Au1 Ca2 Si1 (space group P2₁/m) by r2SCAN meta-GGA -> cell volume per atom 25.0 Å³ per atom
Al2 Sr1 Te4 (space group I422) by HSE06+D3 -> cell volume per atom 30.9 Å³ per atom
F8 Ga1 Mn1 Na2 (space group Cmmm) by r2SCAN+U -> cell volume per atom 12.6 Å³ per atom
Hf1 N2 Nb1 Ti2 (space group Pm) by r2SCAN+SOC -> cell volume per atom 13.3 Å³ per atom
Be3HgTe4 (space group P-43m) by SevenNet-0 (machine-learned potential) -> cell volume per atom 25.5 Å³ per atom
vasilite (Pd₁₆S₇) by r2SCAN meta-GGA -> cell volume per atom 15.8 Å³ per atom [expt.: volume 15.48 Å³/atom (diffraction)]
TlAsS2 (space group P21/c) by r2SCAN+rVV10 -> cell volume per atom 25.8 Å³ per atom [expt.: volume 25.76 Å³/atom (diffraction)]
Ca2 Pt1 Rh1 Si2 (space group P2₁/m) by MACE-MPA-0 (machine-learned potential) (remark: doubtful: it relaxed to a cell whose proportions differ from the given one's by over 8%) -> cell volume per atom 20.2 Å³ per atom
O5 Pb3 Sn1 (space group P2₁) by r2SCAN+rVV10 -> cell volume per atom 18.2 Å³ per atom
Ag1 C1 N1 S1 (space group P2₁/m) by SevenNet-l3i5+D3(BJ) (machine-learned potential) -> cell volume per atom 18.3 Å³ per atom [expt.: Ag1 C1 N1 S1 (C2/c): volume 18.00 Å³/atom (293 K, diffraction)]
Ag2 Ga1 Si1 Sr1 (space group I4mm) by AM05 -> cell volume per atom 20.4 Å³ per atom
ordered ScIn₀.₅Ga₀.₅O₃ (space group P-3m1) by HSE06 hybrid DFT -> cell volume per atom 12.2 Å³ per atom
Ba2 Cu1 F2 O2 (space group I4/mmm) by r2SCAN meta-GGA -> cell volume per atom 16.0 Å³ per atom
C2 Hf1 V2 (space group R-3m), uniaxially strained by -1.5% along [11-20] by r2SCAN meta-GGA -> cell volume per atom 11.5 Å³ per atom
MgCdCu3Ga (space group P63mc) by HSE06 hybrid DFT -> cell volume per atom 15.1 Å³ per atom
Sb3 Sc5 (space group Pnma) by r2SCAN meta-GGA -> cell volume per atom 23.3 Å³ per atom
Tl2YSb4O12Cl (space group Cm) by r2SCAN+rVV10 -> cell volume per atom 14.2 Å³ per atom
Al4 Cr2 Mn3 O12 (space group I4₁/amd) by r2SCAN meta-GGA -> cell volume per atom 10.1 Å³ per atom
Hg1 O1 (space group P6₃mc) by r2SCAN meta-GGA -> cell volume per atom 17.1 Å³ per atom [expt.: Hg1 O1 (Imm2): volume 16.13 Å³/atom (diffraction)]
Ag1 Pt1 Zr6 (space group Pm-3) by TM -> cell volume per atom 20.4 Å³ per atom
In2 O7 Sr4 (space group P2₁/c) by r2SCAN meta-GGA -> cell volume per atom 16.2 Å³ per atom
Cu6 Ga5 Y3 (space group Immm) by r2SCAN meta-GGA -> cell volume per atom 16.5 Å³ per atom
Fe4 S3 (space group P-1) by r2SCAN+rVV10 -> cell volume per atom 17.3 Å³ per atom
Au1 Nb2 (space group P4/nmm) by DFT (PBEsol) -> cell volume per atom 17.4 Å³ per atom
Cr1 Ni1 Rh4 Zn2 (space group P4/mmm) by DFT (PBEsol) -> cell volume per atom 12.7 Å³ per atom
Ni1 Ru1 Sc2 (space group P4/mmm) by DFT-LDA -> cell volume per atom 15.0 Å³ per atom
Cd1 Li2 Sn1 Te4 (space group I-42m) by r2SCANh -> cell volume per atom 32.8 Å³ per atom
Al3 Zr5 (space group I4/mcm), uniaxially strained by -0.75% along [001] by EAM (force field) -> cell volume per atom 21.5 Å³ per atom
C₈H₁₂BGaIN₄S₂ (space group C2/m) by r2SCAN+rVV10 -> cell volume per atom 11.6 Å³ per atom
Cs2AgYBr6 (space group Fm-3m) by r2SCAN+rVV10 -> cell volume per atom 34.7 Å³ per atom
Ag2 Al1 Hg1 Sc4 (space group R-3m) by r2SCAN meta-GGA -> cell volume per atom 20.3 Å³ per atom
ordered Mg₀.₅Cd₀.₂₅Zn₀.₂₅O (space group I-42m) by r2SCAN meta-GGA -> cell volume per atom 12.8 Å³ per atom